formula  symmetry  case  experimental value  theory  remark  result
Mg3Zn3SSe5  Cm  1 + 1 superlattice  -  DFT (PBEsol)  -  directional harmonic mean hole mass ⟨1/mh*⟩⁻¹ 0.403 m_e
KAg3S2  P-3m1  -  -  DFT (r2SCAN)  -  net spin moment 0.00 μB per atom
LiTiCl4  C2  -  -  r2SCAN+rVV10  -  ΔEf -2.00 eV/atom
griceite (lithium fluoride)  -  +1% biaxial strain in the (111) plane  unstrained LiF (Fm-3m): highest zone-centre phonon 305.2 cm⁻¹  DFT (PBEsol)  without LO-TO splitting  highest optical phonon frequency at Γ 301 cm^-1
BOF  Pmn21  -  -  r2SCAN+D4  -  density ρ 2.91 g/cm³
BaAg2MnV2O8  P-3  -  -  r2SCAN+U  -  density ρ 5.43 g/cm³; E_hull (compound itself excluded from the hull) 8 meV per atom
Li2WO4·H2O  P1  -  -  DFT (r2SCAN)  -  net spin moment 0.00 μB per atom
ordered In0.25Ga0.25Al0.5P  P3m1  -1.5% biaxial strain in the (0001) plane  -  GW (G₀W₀@PBE)  -  calculated Eg^dir 2.095 eV
alpha-CoI2  P-3m1  -  -  r2SCAN+rVV10  -  maximum local magnetic moment 2.50 μ_B; net magnetization 0.00 T; E(lowest non-FM order) − E(FM) -10.2 meV per magnetic atom
bcc sodium  -  -  shear modulus 2.53 GPa (bcc, 298 K), Young's modulus 6.8 GPa (bcc), C11 7.3 GPa (300 K), C12 6.1 GPa (bcc, single crystal, 298 K)  DFT (PBEsol)  -  average DOS within approximately ±0.2 eV of the Fermi level 0.466 states/eV per atom; mean Fermi speed 10.47 10⁵ m/s; polycrystalline shear modulus in the Voigt-Reuss-Hill approximation 2.83 GPa; E_VRH 7.58 GPa; elastic tensor component C11 8.87 GPa; elastic tensor component C12 7.42 GPa
LiSrSb  P63/mmc  gap: HSE06, wavelength: 589, thickness: 500  -  r2SCAN with independent particles and HSE06's gap  -  high-frequency dielectric constant ε∞ in the independent-particle approximation 8.33
Nb7B4C4  Immm  -  -  r2SCAN+rVV10  -  charge-current spin polarization Pj (majority spin positive) 0.0 %; square root of the Fermi-surface average of v_F² 5.45 10⁵ m/s; ωp,min over all directions 1.79 eV; ρλ figure of merit 21.0 10⁻¹⁶ Ω m²; ρ0λ along the optimal transport axis 14.0 10⁻¹⁶ Ω m²; ρλ figure of merit along the least favorable axis 69.8 10⁻¹⁶ Ω m²